Within r2SCAN with HSE06 band edges, the point defect H_i in Ag2CdSiSe2S2 [C2] (at the allowed chemical potentials that minimize its formation energy) is found to have a formation energy at the VBM for charge state +1 of 0.53 eV and a formation energy at the VBM for charge state -1 of 3.03 eV.
β-ditantalum nitride was studied in r2SCAN, where its ħω_p equals 4.00 eV, its v_F,rms equals 5.28 ×10⁵ m/s, its ρ_0 × λ equals 16.7 ×10⁻¹⁶ Ω m², its minimum unscreened plasma frequency equals 3.25 eV, its largest intraband plasma frequency equals 5.17 eV and its electrical resistivity times electron mean free path (ρ·λ) for transport along the best axis equals 10.3 ×10⁻¹⁶ Ω m².
Within r2SCAN, the neutral point defect V_Ni in Ni2Cu7 [P-31m] (supercell of 27 atoms) is found to have an average DOS within approximately ±0.4 eV of the Fermi level of 0.517 states/eV per atom.
Ba3Ag2 [I4/mmm] was studied in r2SCAN+rVV10, where its average partial charge on barium by Bader partitioning equals 0.88 e and its average partial charge on silver by Bader partitioning equals -1.32 e.
Within r2SCAN + SOC, SrIrIn4 [Pmma] (remark: The undoped crystal's own electrons and holes change the coefficient by 10 μV/K or more up to 10²¹ per cm³ at 300 K, up to 10²¹ at 600 K and up to 10²¹ at 900 K, and the second set's often at heavier doping and lower temperature too. Those values hang on the overlap, and on giving electrons and holes the same relaxation time. HSE06 gives these bands no gap) is found to have an intrinsic c-axis thermopower at room temperature of 2 uV/K, an intrinsic c-axis thermopower at 600 K of 0 uV/K and an intrinsic c-axis thermopower at 900 K of 0 uV/K.
Within r2SCAN, Sc5BeAl4 [P4/mmm] is found to have a Sc 3d partial density of states at the Fermi level per eV per Sc atom of 0.57 and an Al 3p partial density of states at the Fermi level per eV per Al atom of 0.11.
Y2MnCuC [P4/mmm] was studied in r2SCAN, where its slope of ln(magnetic moment) vs. ln(volume) equals 0.81 and its B equals 92.0 GPa.
Within r2SCAN+rVV10, Cs4PtP2 [R-3m] is found to have a m_e* of 1.60 m0.
CaMnTeO6 [P312] was studied in r2SCAN+U, where its relative change in cell parameter a (%) for a relative volume change of 1% equals 0.17 and its relative change in cell parameter c (%) for a relative volume change of 1% equals 0.65.
Within GFN1-xTB (tight binding), GeSi7C8 [F-43m] (remark: without LO-TO splitting) is found to have a highest phonon wavenumber at q = 0 (without LO–TO splitting) of 722 cm-1.
Within HSE06, the point defect La_Ca in CNAS (Ca3Al3NbSi2O14) (remark: further charges may be stable) is found to have a (+/0) donor level above the valence band of 4.62 eV and a (+/0) donor level below the conduction band of 0.97 eV.
Within r2SCAN and r2SCAN+rVV10, ordered Mg0.8Cd0.2Se [P3m1] (remark: signs depend on the cell's orientation) is found to have a purely electronic Pockels coefficient r22 of 0.52 pm/V, a purely electronic Pockels coefficient r13 of -0.52 pm/V, a purely electronic Pockels coefficient r51 of -0.51 pm/V and a purely electronic Pockels coefficient r33 of 0.74 pm/V.
Ce8C4O3 [C2/m] was studied in r2SCAN, where its net magnetization equals 0.5 μ_B/atom.
YPtIn [P-62m] was studied in r2SCAN, where its formation energy equals -1.1 eV/atom.
Within PBEsol + SOC, NiCuSb2 [P-3m1] is found to have a resistivity at room temperature with current parallel to a of 7.6 micro-ohm cm and a resistivity ρ_c at room temperature of 13 micro-ohm cm.
Within rVV10, GeBiSe3 [P-31m] is found to have a G_Hill of 13.56 GPa, a VRH-averaged elastic modulus E of 35.19 GPa, a second-order elastic constant C11 of 69.02 GPa, a second-order elastic constant C12 of 25.82 GPa, a second-order elastic constant C13 of 14.82 GPa and a second-order elastic constant C33 of 33.39 GPa.
Within r2SCAN, BaNdMgTaO6 [P21] (temperature: 600) is found to have a r2SCAN-BTE phonon thermal conductivity at 600 K, maximised over all directions of 2.16 W m⁻¹ K⁻¹, an isotropic average of the lattice thermal conductivity tensor at 600 K without isotopic disorder (phonon Boltzmann equation, r2SCAN meta-GGA) of 2.07 W m⁻¹ K⁻¹, a 4ph scattering rate Γ_4ph normalised by the total rate for heat-carrying modes at 600 K (BTE with r2SCAN force constants) of 8.6 %, a MFP below which phonons contribute 50% of κ_lat at 600 K (r²SCAN, BTE) of 26.0 nm, an a-axis lattice thermal conductivity at 600 K (r2SCAN, phonon BTE) of 2.16 W m⁻¹ K⁻¹ and a r2SCAN lattice thermal conductivity κ_L in the b direction at 600 K from the phonon Boltzmann equation of 2.07 W m⁻¹ K⁻¹.
Ta4GaSi [P4/mcc] was studied in r2SCAN, where its shear elastic modulus equals 127 GPa and its elastic modulus (E) equals 318 GPa.
Within r2SCAN+rVV10, R-3m Ti8C5(0001) on Fm-3m BaS(100) (remark: this method failed a lab check: work of separation) is found to have a work of interfacial separation of 1.28 J m⁻².
CaAu2F8 [I422] was studied in r2SCAN, where its Froehlich coupling parameter of the electron polaron equals 5.12, its e⁻ polaron binding energy equals 242 meV and its average longitudinal optical (LO) phonon energy equals 44 meV.
Si on Ga's site in In3GaO6 [R-3] (site 3a at 0 0 0, in the growth that favours it most) was studied in r2SCAN with HSE06 band edges, where its formation energy for E_F in the middle of the band gap equals -0.99 eV.
Within r2SCAN, against HSE06's band edges, a vanadium substitutional on Si in SiO2 (silica) [Cm] is found to have an E_C − E_D of 4.35 eV, a defect acceptor level above the valence band edge of 5.37 eV and a deepest defect transition level, from the nearer of the VBM and CBM of 3.06 eV.
orthorhombic osmium diboride was studied in PBEsol, where its bulk resistivity at room temperature equals 25 micro-ohm cm. Experiment gives it a resistivity of 36 μΩ cm (orthorhombic, ceramic, 300 K, four-probe ac resistivity).
a TaRh3/GaN(000-1) stack was studied in r2SCAN, where its interface energy per unit area equals 1.83 J m⁻².